Calculated properties

triclinic NaAlSnTeSe₃ [P1], at 4 GPa
functional: DFT (PBEsol)
theoretical E_gap: 1.49 eV

tetragonal TiFe₂Al₅ [I4/mmm]
functional: r2SCAN meta-GGA
site-resolved magnetic moment (Ti): -0.03 Bohr magnetons
site-resolved magnetic moment (Fe): 2.47 Bohr magnetons

Fe2Ti2O7 [C2/m]
functional: r²SCAN+U
electron effective mass along b: 8.2 m0
effective electron mass at 19° to the a* axis: 12 m0
effective mass m_n* for electrons 19° away from the c axis: 27 m0

monoclinic Sr₂PH [P2₁/c]
functional: r²SCAN+rVV10
atomic volume: 24.5 Å³ per atom

monoclinic iridium ditelluride [C2/m]
functional: vdW-DF-cx
atomic volume: 23.9 Å³ per atom
observed: IrTe2 (C2): volume 23.77 Å³/atom (100 K, diffraction)

AgInSnSe2S2 [Imma]
functional: r2SCAN meta-GGA
atomic volume: 24.3 Å³ per atom

tetragonal Pd₅AgP [P4/mmm], Pt(Ag) center, 1 in 4
functional: r²SCAN+SOC
D(E) averaged from about 0.4 eV below to about 0.4 eV above E_F: 0.497 states/eV per atom

ZnO [Cmcm]
functional: r2SCAN meta-GGA
magnetization M: 0.00 μ_B/atom
observed: ZnO (P63mc): saturation moment per atom 0.0045 μB (298 K, defect-induced, 480 nm sputtered oxygen-tuned film; thicker films diamagnetic, SQUID magnetometry)

tetragonal Mg₃BeP₂O [P4/mmm]
functional: MACE-MPA-0 (machine-learned potential)
softest optical mode frequency at q = 0 (negative if unstable): -255.1 1/cm

HfMo₂ (100) [Fd3̄m] on CuSbS₂ (100) [Pnma]
functional: r²SCAN+rVV10
remark: this method failed a lab check: work of separation
separation work: 3.33 J m-2

monoclinic RbBaVS₄ [P2₁/m]
functional: r²SCAN+rVV10
occupation n_4p per Rb atom: 6.0
barycentre of the filled part of the Rb 4p band referenced to the valence band edge E_v: -9.88 eV
occupation n_5p per Ba atom: 6.0
barycentre of the filled part of the Ba 5p band referenced to the valence band edge E_v: -11.93 eV
occupation n_3d per V atom: 3.7
barycentre of the filled part of the V 3d band referenced to the valence band edge E_v: -2.32 eV

hexagonal NiAlAm₃S₇ [P6₃]
functional: r2SCAN meta-GGA
heat of formation: -1.59 eV per atom

amorphous HfO₂–TiO₂–Nb₂O₅ (70.5 mol% HfO₂, 24.2 mol% TiO₂, 5.3 mol% Nb₂O₅)
functional: r²SCAN+rVV10
remark: a learned potential made the glass; this method failed its lab check; its conductivities tend to be low
100 K thermal conductivity by the Allen-Feldman (AF) method: 0.403 W/m-K
150 K thermal conductivity by the Allen-Feldman (AF) method: 0.565 W/m-K
200 K thermal conductivity by the Allen-Feldman (AF) method: 0.691 W/m-K
250 K thermal conductivity by the Allen-Feldman (AF) method: 0.784 W/m-K
400 K thermal conductivity by the Allen-Feldman (AF) method: 0.938 W/m-K
500 K thermal conductivity by the Allen-Feldman (AF) method: 0.987 W/m-K

tetragonal Y₃ScAg₂ [P4/mmm]
functional: HSE06 hybrid DFT
remark: doubtful: it includes the strain energy of another functional's geometry
heat of formation: -0.19 eV per atom

Ba2InOsO6 [Fm-3m]
functional: r2SCAN meta-GGA
modulus of rigidity (G): 86.7 GPa
tensile modulus: 220 GPa
Poisson's ratio ν: 0.27
density ρ: 8.03 g/cc
bulk modulus B: 161 GPa
universal anisotropy: 0.02

monoclinic AgCr₂S₄ [P2/m]
functional: r²SCAN + spin-orbit coupling
magnetic anisotropy constant K: 0.067 MJ/m³
MCA energy: 0.027 meV per magnetic atom
anisotropy field: 0.36 T
magnetic hardness parameter √(K/(μ₀M_s²)): 0.63
upper limit of the energy product: 42 kJ/m³
spin contribution to the magnetization: 0.46 T